Calculated properties

compound	symmetry	method	remark	result	lab value
GaSiPN4	#148	HSE06 hybrid DFT	-	computed Eg^dir 5.74 eV	-
YPtSb	F-43m	HSE06 hybrid DFT	-	computed Eg^dir 0.79 eV; computed band gap in the presence of spin-orbit coupling 0.57 eV; computed SOC-corrected minimum direct gap 0.57 eV	band gap = 0.16 eV (high-temperature resistivity)
RbK2GdNb2O8	#164	HSE06 hybrid DFT	-	computed Eg^dir 5.89 eV	-
EuGa2Sb2O7	R32	r2SCAN meta-GGA	-	computed Eg^dir 0.11 eV; computed band gap in the presence of spin-orbit coupling 0.00 eV	-
C20H12CuN2O4	C2/c	HSE06 hybrid DFT	-	computed Eg^dir 3.48 eV	-
FrRuCl6	R-3m	r²SCAN+rVV10	-	computed Eg^dir 0.81 eV; computed band gap in the presence of spin-orbit coupling 0.70 eV	-
ScTiTaO6	#102	HSE06 hybrid DFT	-	computed Eg^dir 4.02 eV; computed band gap in the presence of spin-orbit coupling 3.91 eV; computed SOC-corrected minimum direct gap 4.01 eV	-
Na2NpSbTe4	#10	r²SCAN+rVV10	-	computed Eg^dir 0.92 eV	-
TlSbB2O6	#9	HSE06 hybrid DFT	-	computed Eg^dir 4.56 eV; computed band gap in the presence of spin-orbit coupling 4.56 eV; computed SOC-corrected minimum direct gap 4.56 eV	-
Be4S5	C2/c	HSE06 hybrid DFT	-	computed Eg^dir 3.66 eV	-
Zr6NS5O21F15	#1	HSE06 hybrid DFT	-	computed Eg^dir 3.44 eV; computed band gap in the presence of spin-orbit coupling 3.44 eV	-
RbLaCuO3	C2/m	HSE06 hybrid DFT	-	computed Eg^dir 3.39 eV	-
GdScS3	#62	HSE06 hybrid DFT	-	computed Eg^dir 2.90 eV	band gap = 2.1 eV (optical band gap)
Cu5FeO8	#216	HSE06 hybrid DFT	-	computed Eg^dir 0.93 eV	-
thorium oxide sulfide	#129	HSEsol	-	computed Eg^dir 1.83 eV	optical gap = 2.22 eV (at an unstated temperature, by optical absorption, on a single crystal)
LiFeGeO4	#74	HSE06 hybrid DFT	-	computed Eg^dir 3.50 eV; ρ 4.67 g/cm3; energy relative to competing phases 23 meV/atom	-
AgCuGaAlTe4	#82	HSE06 hybrid DFT	-	computed Eg^dir 1.51 eV; computed band gap in the presence of spin-orbit coupling 1.29 eV; ρ 5.53 g/cm3; energy relative to competing phases 11 meV/atom	-
MgPaI6	#12	r²SCAN+rVV10	-	computed Eg^dir 1.06 eV; computed band gap in the presence of spin-orbit coupling 0.88 eV	-
K2PmSmSe4	#10	HSE06 hybrid DFT	4f levels left out	computed Eg^dir 2.63 eV	-
TlPb2InF8	#10	HSE06 hybrid DFT	-	computed Eg^dir 4.47 eV; computed band gap in the presence of spin-orbit coupling 4.17 eV; computed SOC-corrected minimum direct gap 4.24 eV	-
indium sesquioxide	#160	HSE06 hybrid DFT	-	computed Eg^dir 2.48 eV; computed band gap in the presence of spin-orbit coupling 2.03 eV	In2O3 (Ia-3): band gap = 2.8 eV (indirect); In2O3 (cubic, Ia-3): band gap = 2.8 eV (direct)
hatchite (TlAgPbAs2S5)	-	r²SCANh	-	computed Eg^dir 2.47 eV; computed band gap in the presence of spin-orbit coupling 2.14 eV; ρ 5.55 g/cm3; energy relative to competing phases -8 meV/atom	density = 5.8 g/cm³ (hatchite, calculated from X-ray cell)
Rb2CuAuBr6	I4/mmm	HSE06 hybrid DFT	-	computed Eg^dir 0.77 eV; computed band gap in the presence of spin-orbit coupling 0.73 eV; computed SOC-corrected minimum direct gap 0.80 eV	-
NaNpTiO5	#15	r2SCAN meta-GGA	-	computed Eg^dir 0.82 eV; computed band gap in the presence of spin-orbit coupling 0.60 eV	-